Simulation summary

DFT (PBEsol) gives monoclinic TaTiSi<sub>4</sub> (P2<sub>1</sub>/m, no. 11) a volume of 14.3 Å³ per atom.
DFT (PBEsol) gives NiAs-type PtSn (P63/mmc) a volume of 20.0 Å³ per atom. In the lab, PtSn (P63/mmc) shows a volume of 19.81 Å³/atom (diffraction).
r2SCAN meta-GGA gives HfNbN (P3m1) a volume of 14.5 Å³ per atom.
EAM (force field) predicts that D03 AlCu<sub>3</sub> has a volume of 11.3 Å³ per atom.
r2SCAN meta-GGA predicts that monoclinic FeSrGe (P2<sub>1</sub>/m, no. 11) has a volume of 25.1 Å³ per atom.
DFT (PBE) gives rutile-type RuO<sub>2</sub> (+0.5% uniaxial strain along [110]) a volume of 10.7 Å³ per atom. Experiment gives unstrained RuO2 (P42/mnm) a volume of 10.45 Å³/atom (diffraction).
HSE06 hybrid DFT predicts that tetragonal TiCsF<sub>4</sub> (P4/mmm, no. 123) has a volume of 18.0 Å³ per atom. When TiCsF4 (P4/nmm) is measured, the volume is 16.91 Å³/atom (diffraction).
r2SCAN meta-GGA predicts that orthorhombic CrLi<sub>2</sub>O<sub>3</sub> (Fddd, no. 70) has a volume of 8.3 Å³ per atom.